Simulation summary

1. ZnTe: PET-OMAD-S (machine-learned potential) linear CTE α_avg (300 K) 8.095 ppm/K, overall Grueneisen parameter (T = 300 K) 0.837, CP(T = 300 K) 48.34 J/(mol K), third-law entropy at 298.15 K 81.82 J/(mol K) [experiment: linear thermal expansion coefficient 8.19 10⁻⁶/K (sphalerite, 300 K), Grüneisen parameter 0.07 (zincblende, low-temperature limit, from thermal expansion), heat capacity 49.52 J/(mol K) (298.15 K, adiabatic calorimetry), standard entropy 79 J/(mol K) (zincblende, 298 K)]
2. ZrSc2B6 (R-3m): GGA-PBEsol linear CTE α_avg (300 K) 5.239 ppm/K, overall Grueneisen parameter (T = 300 K) 1.261, CP(T = 300 K) 146.07 J/(mol K), third-law entropy at 298.15 K 101.16 J/(mol K)
3. Na (Im-3m, No. 229), under 2 GPa pressure: GGA-PBEsol linear CTE α_avg (300 K) 29.16 ppm/K, overall Grueneisen parameter (T = 300 K) 0.949, CP(T = 300 K) 25.25 J/(mol K), third-law entropy at 298.15 K 44.19 J/(mol K) [experiment: Na (bcc, Im-3m) at ambient pressure: linear thermal expansion coefficient 71 10⁻⁶/K (293 to 373 K), Grüneisen parameter 1.25, standard entropy 51.3 J/(mol K) (298 K); Na (β, Im-3m) at ambient pressure: heat capacity 28.2 J/(mol K) (298 K)]
4. CuAgIn2Te4 (I-4, No. 82): PET-OMAD-S (machine-learned potential) linear CTE α_avg (300 K) 4.946 ppm/K, overall Grueneisen parameter (T = 300 K) 0.529, CP(T = 300 K) 194.48 J/(mol K), third-law entropy at 298.15 K 366.56 J/(mol K)
5. rock salt ScSe: GGA-PBEsol linear CTE α_avg (300 K) 14.15 ppm/K, overall Grueneisen parameter (T = 300 K) 1.921, CP(T = 300 K) 49.18 J/(mol K), third-law entropy at 298.15 K 69.62 J/(mol K)
6. AlAs: LDA linear CTE α_avg (300 K) 3.745 ppm/K, overall Grueneisen parameter (T = 300 K) 0.522, CP(T = 300 K) 44.06 J/(mol K), third-law entropy at 298.15 K 54.80 J/(mol K) [experiment: linear thermal expansion coefficient 5.2 10⁻⁶/K (sphalerite, 300 to 1100 K, mean, from lattice parameter data), Grüneisen parameter 0.66 (high-temperature value, thermal expansion), heat capacity 43.2 J/(mol K) (300 K, handbook value), standard entropy 60.2 J/(mol K) (cubic, 298 K)]
7. fluorite-type SrCl2 (Fm-3m): PET-OMAD-S (machine-learned potential) linear CTE α_avg (300 K) 23.57 ppm/K, overall Grueneisen parameter (T = 300 K) 1.799, CP(T = 300 K) 74.88 J/(mol K), third-law entropy at 298.15 K 115.20 J/(mol K) [experiment: linear thermal expansion coefficient 29 10⁻⁶/K (approximate, from initial measurements), heat capacity 18.07 cal/(mol K) (α, 298 K), standard entropy 114.85 J/(mol K) (single crystal, 298.15 K)]
8. ordered Cs0.5Rb0.5F (P4/mmm, No. 123): PET-OMAD-S (machine-learned potential) linear CTE α_avg (300 K) 41.20 ppm/K, overall Grueneisen parameter (T = 300 K) 1.974, CP(T = 300 K) 51.96 J/(mol K), third-law entropy at 298.15 K 89.16 J/(mol K)
9. rock-salt ScN (Fm-3m): PET-OMAD-S (machine-learned potential) linear CTE α_avg (300 K) 7.910 ppm/K, overall Grueneisen parameter (T = 300 K) 1.652, CP(T = 300 K) 37.80 J/(mol K), third-law entropy at 298.15 K 29.46 J/(mol K) [experiment: linear thermal expansion coefficient 8.4 10⁻⁶/K (face-centred cubic, 293 to 1343 K), heat capacity 37 J/(mol K), standard entropy 7.1 cal/(mol K) (298 K)]
10. Mg4Ag3PdSb4 (P-43m): GGA-PBEsol linear CTE α_avg (300 K) 15.05 ppm/K, overall Grueneisen parameter (T = 300 K) 1.799, CP(T = 300 K) 295.2 J/(mol K), third-law entropy at 298.15 K 451.4 J/(mol K)
11. GaSb: GGA-PBEsol linear CTE α_avg (300 K) 6.530 ppm/K, overall Grueneisen parameter (T = 300 K) 0.734, CP(T = 300 K) 47.80 J/(mol K), third-law entropy at 298.15 K 77.36 J/(mol K) [experiment: linear thermal expansion coefficient 6.9 10⁻⁶/K (zincblende, 300 K), Grüneisen parameter 0.75 (high-temperature value, thermal expansion), heat capacity 49.35 J/(mol K) (298 K), standard entropy 77.4 J/(mol K) (298 K)]
12. V (Im-3m): GGA-PBEsol linear CTE α_avg (300 K) 8.063 ppm/K, overall Grueneisen parameter (T = 300 K) 1.539, CP(T = 300 K) 24.59 J/(mol K), third-law entropy at 298.15 K 30.00 J/(mol K) [experiment: linear thermal expansion coefficient 8 10⁻⁶/K (at STP), Grüneisen parameter 1.29 (at normal volume (V/V0 = 1)), heat capacity 24.9 J/(mol K) (300 K), standard entropy 7.05 cal/(mol K) (bcc, 298 K)]
13. Zn4TeO3 (P-43m): PET-OMAD-S (machine-learned potential) linear CTE α_avg (300 K) 9.002 ppm/K, overall Grueneisen parameter (T = 300 K) 1.144, CP(T = 300 K) 177.60 J/(mol K), third-law entropy at 298.15 K 233.12 J/(mol K)
14. zinc blende ZnS (F-43m, No. 216): GGA-PBEsol linear CTE α_avg (300 K) 6.495 ppm/K, overall Grueneisen parameter (T = 300 K) 0.799, CP(T = 300 K) 45.12 J/(mol K), third-law entropy at 298.15 K 58.46 J/(mol K) [experiment: linear thermal expansion coefficient 6.7 10⁻⁶/K (sphalerite, 313 K), Grüneisen parameter -0.14 (zincblende, low-temperature limit, from thermal expansion), heat capacity 45.8 J/(mol K) (cubic, 300 K), standard entropy 57.7 J/(mol K) (sphalerite, 298.15 K)]
15. B1 SrTe: GGA-PBEsol linear CTE α_avg (300 K) 15.30 ppm/K, overall Grueneisen parameter (T = 300 K) 1.458, CP(T = 300 K) 49.92 J/(mol K), third-law entropy at 298.15 K 91.74 J/(mol K)
16. rock-salt PbSe (Fm-3m): LDA linear CTE α_avg (300 K) 16.43 ppm/K, overall Grueneisen parameter (T = 300 K) 1.962, CP(T = 300 K) 50.48 J/(mol K), third-law entropy at 298.15 K 98.52 J/(mol K) [experiment: linear thermal expansion coefficient 19.4 10⁻⁶/K (cubic, 300 K), Grüneisen parameter 1.65 (NaCl type), heat capacity 50.3 J/(mol K) (NaCl type, 300 K), standard entropy 24.5 cal/(mol K) (NaCl type, 298 K)]
17. rock salt RbBr: GGA-PBE linear CTE α_avg (300 K) 43.80 ppm/K, overall Grueneisen parameter (T = 300 K) 1.650, CP(T = 300 K) 52.68 J/(mol K), third-law entropy at 298.15 K 111.50 J/(mol K) [experiment: linear thermal expansion coefficient 36.98 10⁻⁶/K (rock-salt, single crystal, 270 K, interferometry), Grüneisen parameter 1.47 (300 K), heat capacity 52.8 J/(mol K) (298.15 K), standard entropy 25.88 cal/(mol K) (298 K)]
18. Mg8PbSi3 (Pm-3m, No. 221): GGA-PBEsol linear CTE α_avg (300 K) 14.96 ppm/K, overall Grueneisen parameter (T = 300 K) 1.379, CP(T = 300 K) 279.5 J/(mol K), third-law entropy at 298.15 K 344.8 J/(mol K)
19. Zr3ScRu4 (Im-3m, No. 229): GGA-PBEsol linear CTE α_avg (300 K) 6.743 ppm/K, overall Grueneisen parameter (T = 300 K) 1.637, CP(T = 300 K) 190.72 J/(mol K), third-law entropy at 298.15 K 247.44 J/(mol K)
20. LiH (Fm-3m): GGA-PBEsol (remark: doubtful) linear CTE α_avg (300 K) 27.67 ppm/K, overall Grueneisen parameter (T = 300 K) 1.099, CP(T = 300 K) 27.40 J/(mol K), third-law entropy at 298.15 K 17.972 J/(mol K) [experiment: linear thermal expansion coefficient 36.1 10⁻⁶/K (NaCl type, 293 K, true coefficient, dilatometry), heat capacity 27.87 J/(mol K) (298 K), standard entropy 20 J/(mol K) (298.15 K)]
21. cubic SrF2: GGA-PBEsol linear CTE α_avg (300 K) 17.67 ppm/K, overall Grueneisen parameter (T = 300 K) 1.664, CP(T = 300 K) 69.75 J/(mol K), third-law entropy at 298.15 K 81.90 J/(mol K) [experiment: linear thermal expansion coefficient 18.4 10⁻⁶/K (293 K), Grüneisen parameter 1.604 (fluorite, 300 K), heat capacity 69.9 J/(mol K) (polycrystal, cast), standard entropy 82.13 J/(mol K) (298 K)]
22. LiI (Fm-3m, No. 225): LDA linear CTE α_avg (300 K) 41.70 ppm/K, overall Grueneisen parameter (T = 300 K) 2.008, CP(T = 300 K) 51.18 J/(mol K), third-law entropy at 298.15 K 80.26 J/(mol K) [experiment: linear thermal expansion coefficient 59.4 10⁻⁶/K (293 K), Grüneisen parameter 2.19 (NaCl structure, from thermal data), heat capacity 51 J/(mol K) (298.15 K, evaluated compilation), standard entropy 85.77 J/(mol K) (298.15 K)]
23. B3 BeS: PET-OMAD-S (machine-learned potential) linear CTE α_avg (300 K) 5.673 ppm/K, overall Grueneisen parameter (T = 300 K) 0.743, CP(T = 300 K) 36.38 J/(mol K), third-law entropy at 298.15 K 30.78 J/(mol K) [experiment: heat capacity 34.1 J/(mol K) (298 K), standard entropy 8.4 cal/(mol K) (298 K)]
24. rock salt BaSe: PET-OMAD-S (machine-learned potential) linear CTE α_avg (300 K) 14.96 ppm/K, overall Grueneisen parameter (T = 300 K) 1.507, CP(T = 300 K) 50.00 J/(mol K), third-law entropy at 298.15 K 93.36 J/(mol K) [experiment: standard entropy 89.6 J/(mol K) (298 K)]